| Crystal | Space group | Functional | Mean atomic volume [Å³ per atom] | measured |
|---|---|---|---|---|
| nitronium nitrate (N<sub>2</sub>O<sub>5</sub>) | P6<sub>3</sub>/mmc, no. 194 | r2SCAN+rVV10 | 11 | volume 11.89 Å³/atom (diffraction) |